compound, symmetry, case, experiment, theory, remark, result
tetragonal SrPd2Ge2, I4/mmm, -, -, PBEsol, -, lowest zone-center optical phonon frequency (negative if imaginary) 69.02 cm^-1
tetragonal InAl2NAs2, I-4m2, -, -, HSE06, -, calculated minimum direct band gap 0.332 eV
rhombohedral ordered InTe0.5Se0.5, R3m, "two-dimensional crystal, 1 layer", -, PBE+D3(BJ), -, energy of cleavage 0.32 J/m2
Re6OsB3, P63mc, -, -, r2SCAN, -, mass density 18.75 g/cm3; decomposition energy (negative if stable) 46 meV/atom; cohesive energy of the solid 7.40 eV per atom; electronic density of states at the Fermi level N(EF) 0.39 per eV per atom
cubic Cs2AuSb, Fm-3m, -, -, PBE, -, largest atom-resolved magnetic moment 1.30 μ_B; magnetization 0.12 T; magnitude of the spin polarisation of the Fermi-level density of states 100 %; E(lowest non-FM order) − E(FM) 12 meV per magnetic atom
orthorhombic NaBaBr3, Pnma, -, -, r2SCAN, -, formation energy -2.23 eV per atom
cubic BN, -, -, bulk modulus = 369 GPa (cubic), PBEsol, -, bulk modulus 387 GPa
tetragonal Rb2UO4, I4/mmm, -, -, "r²SCAN, of the electrons alone, at long wavelengths", -, refractive index n 1.902; birefringence Δn 0.235
orthorhombic UTaN3, Pnma, -, -, PBE, -, mass density 12.50 g/cm3; cohesive energy of the solid 7.25 eV per atom; electronic density of states at the Fermi level N(EF) 0.32 per eV per atom
orthorhombic Rb2PtH2I2, Pmm2, -, -, r²SCAN+rVV10, -, net magnetic moment μ 0.00 μB per atom
Sb4S3Se3, Pmc21, -, "Sb4S3Se3 (alloy, Pnma): band gap = 1.33 eV (nanostructure, optical absorption)", HSE06@PBE, -, calculated minimum direct band gap 1.412 eV
tetragonal ZrNF, P4/nmm, -, -, HSE06, -, calculated Eg (direct) 3.89 eV
cubic RuPtAgAl, F-43m, -, -, PBEsol, -, unit-cell edge length a 6.158 Å; mass density 12.26 g/cm3; average nearest-neighbour interatomic distance 2.667 Å
hexagonal VNbN2, P-6m2, on the lattice of HfNbN2, -, PBEsol, -, mean density of states in a window of roughly ±0.2 eV centred on EF 0.425 states/eV per atom; average electron speed at the Fermi level 2.788 10⁵ m/s; free-carrier plasma energy averaged over all directions 2.896 eV; in-plane Drude plasma frequency 2.779 eV; intraband plasma energy for polarisation parallel to the c axis 3.116 eV; orientation-averaged ρλ product 17.99 10⁻¹⁶ Ω m²
Föppl-structure LiO, -, +3% biaxial strain in the (11-20) plane, -, PBEsol, -, strain energy 6.184 meV/atom; average in-plane stress (σxx + σyy)/2 (tensile > 0) 4.447 GPa
monoclinic InGa2P3, Cm, "Mg_{In} defect, under -3.6% of biaxial strain in the (11-20) plane ({110} on the underlying cubic axes), 25% Mg", -, PBE, -, calculated maximum bandgap in the neighbourhood of the Fermi energy 0.855 eV; calculated E_gap (HOMO-LUMO) 0.000 eV
tetragonal Sr2MgMoO6, -, -, "band gap = 2.7 eV (powder, diffuse reflectance)", HSE06, -, calculated Eg (direct) 3.67 eV; mass density 5.31 g/cm3; decomposition energy (negative if stable) -17 meV/atom
rhombohedral Na2Li2CaP2, R-3m, -, -, HSE06, -, calculated VBM–CBM gap 1.92 eV
orthorhombic RaBeO2, Cmce, -, -, r2SCAN, -, decomposition energy (negative if stable) -43 meV/atom
orthorhombic Pd2Au7P, Cmcm, -, -, r2SCAN, -, mass density 15.96 g/cm3; decomposition energy (negative if stable) 77 meV/atom; cohesive energy of the solid 3.63 eV per atom; electronic density of states at the Fermi level N(EF) 0.31 per eV per atom
Zr2VB6, R-3m, -, -, r2SCAN, doubtful: it includes the strain energy of another functional's geometry, "E_mix (ref. ZrB2 and VB2, both P6/mmm) 89.12 meV/atom"
tetragonal Na4Cu2OTe2, I4/mmm, -, -, "r²SCAN, of the electrons alone, at long wavelengths", -, refractive index n 2.075; birefringence Δn 0.401
hexagonal Na3P, P63/mmc, "+2% biaxial strain in the (0001) plane, other dimensions held", -, PBEsol, -, lowest zone-center optical phonon frequency (negative if imaginary) 88.31 cm^-1
2H-TaTe2, -, no spin, -, r²SCAN+rVV10, -, formation energy -0.40 eV per atom